First-principles data

- triclinic C₈H₇NdO₉ [P1̄, no. 2]: r2SCAN+rVV10 (remark: 4f levels left out) energy above hull 126 meV/atom, density 2.74 g/cm³
- monoclinic HfO₂, N_O–Sn_Hf pair: HSE06 (remark: some electrons of N_O–Sn_Hf(-3) may be the host's own) binding energy (positive if they attract) (N_O(-1) + Sn_Hf(-2) → N_O–Sn_Hf(-3)) -0.68 eV
- tetragonal Ni₂EuSi₂N [I4/mmm, no. 139]: r2SCAN quadrupole coupling size (N) 0.183 MHz, highest NQR line (N) 0.139 MHz
- half-Heusler NbIrGe [F-43m]: r2SCAN + spin-orbit coupling (remark: The undoped crystal's own electrons and holes change the coefficient by 10 μV/K or more up to 10¹⁹ per cm³ at 900 K, and the second set's often at heavier doping and lower temperature too. Those values hang on the gap, and on giving electrons and holes the same relaxation time. HSE06 gives these bands a gap of 1.27 eV) undoped conductivity over relaxation time (600 K) 0.0048 ×10¹⁸ per Ω m s, undoped conductivity over relaxation time (900 K) 0.13 ×10¹⁸ per Ω m s
- Ba2Al2Si3 [C2/m]: r2SCAN mean Bader charge (Ba) 1.24 e, mean Bader charge (Al) 1.63 e, mean Bader charge (Si) -1.91 e
- tetragonal Ca-Li-Al compound Ca₂Li₅Al₂ [P4/mmm, no. 123]: optB88-vdW (remark: doubtful) density of states within about 0.2 eV of the Fermi level 0.513 states/eV per atom
- rhombohedral cesium potassium gallium fluoride (Cs₂KGa₃F₁₂) [R3̄m, no. 166]: r2SCAN electron mass (in the ab plane) 0.52 m_e, electron mass (along c) 0.63 m_e
- hexagonal Ca-Zn-Al-Sn compound Ca₃ZnAl₃Sn₂ [P6̄2m, no. 189], (101̄0)-oriented surface, film 6.3 angstroms in thickness: HSE06 calculated band gap 0.00 eV
- orthorhombic Al-Mo compound AlMo₅ [Cmmm, no. 65]: EAM (force field) (remark: without LO-TO splitting) highest zone-center phonon 305 cm-1
- cubic lanthanum gallium oxide (LaGaO₃) [Pm3̄m, no. 221]: r2SCANh calculated smallest direct gap 4.888 eV, median energy of the optical transitions 9.542 eV [measured: LaGaO3 (orthorhombic perovskite, Pnma): band gap = 4.4 eV]
- tetragonal V₂CsOS₂ [P4/mmm, no. 123]: r2SCAN elastic constant (C11) 199 GPa, elastic constant (C12) 39.4 GPa, elastic constant (C13) 19.8 GPa, elastic constant (C33) 64.5 GPa, elastic constant (C44) 26.7 GPa, elastic constant (C66) 52.7 GPa
- InPbTe [R-3m]: rVV10 volume 39.5 Å³/atom
- orthorhombic lanthanum rhodium sulfide (LaRhS₃) [Pnma, no. 62], (001)-oriented surface, outermost layer S, subsurface La, from the bulk band edges: r2SCAN surface electron affinity 3.98 eV
- defect stannite In₂HgTe₄: PBE volume 36.9 Å³/atom [measured: In2HgTe4 (I-4): volume = 33.81 Å³/atom (diffraction)]
- monoclinic sodium strontium plutonium oxide (NaSr₂PuO₆) [P2₁/c, no. 14], T = 300 K: r2SCAN lattice thermal conductivity (a) 2.4 W/(m K), lattice thermal conductivity (b) 2.1 W/(m K), lattice thermal conductivity (c) 2.2 W/(m K)
- MnZnGa4O8 [F-43m], -2% biaxial strain in the (111) plane: HSE06 calculated band gap 2.85 eV
- tetragonal Nb-Pt compound NbPt₂ [I4/mmm, no. 139]: GAM lowest optical phonon at the zone centre (negative if imaginary) 130.1 cm⁻¹
- orthorhombic magnesium nickel rhodium phosphide (Mg₂NiRhP₂) [Ibam, no. 72]: r2SCAN mean Bader charge (Mg) 1.63 e, mean Bader charge (Ni) -0.05 e, mean Bader charge (Rh) -0.61 e, mean Bader charge (P) -1.31 e
- monoclinic AlCs₃Ge₂O₇ [C2/c, no. 15], T = 300 K: r2SCAN frequency below which heat is carried in 100 nm grains (50%) 37 cm-1, frequency below which heat is carried in 100 nm grains (90%) 362 cm-1
- YTe [P-6m2]: r2SCAN+rVV10 mean Bader charge (Y) 1.50 e, mean Bader charge (Te) -1.50 e
- monoclinic manganese fluoride (MnF₃) [C2/c, no. 15], T = 300 K: r2SCAN+U lattice thermal conductivity within one 100 nm grain (a) 4.0 W/(m K), lattice thermal conductivity within one 100 nm grain (b) 2.9 W/(m K), lattice thermal conductivity within one 100 nm grain (c) 4.4 W/(m K)
- orthorhombic YSe₂H [Pmn2₁, no. 31]: r2SCAN+rVV10 energy above hull 37 meV/atom, cohesive energy 4.38 eV/atom, density 4.27 g/cm³
- columbite Nb₂CoO₆: r2SCAN0 lattice constant a 14.095 Å, lattice constant b 5.703 Å, lattice constant c 5.017 Å [measured: a = 14.148, b = 5.712, c = 5.045 Å (diffraction, on the paper's own axes)]
- monoclinic sodium rhenium bromide (Na₂ReBr₆) [P2₁/c, no. 14]: r2SCAN+rVV10 largest atomic moment 1.98 μB, magnetisation 0.00 T, lead of parallel spins over the best other order -12 meV per magnetic atom